Calculated properties

| crystal | symmetry | case | functional | cell volume per atom [Å³ per atom] | expt. |
|---|---|---|---|---|---|
| distorted-rutile niobium dioxide | I4₁/a | pressurized to 6 GPa | HSE06 | 11.4 | NbO2 (I41/a) at ambient pressure: volume = 11.59 Å³/atom (diffraction) |
| Li₅PS | P4/mmm | - | PET-MAD-S 1.6+D3(BJ) (machine-learned potential) | 13.7 | - |
| Cu₃BaSi | P4/nmm | - | PBEsol | 18.3 | - |
| SnRhTb | P6̄2m | - | r2SCAN | 21.0 | - |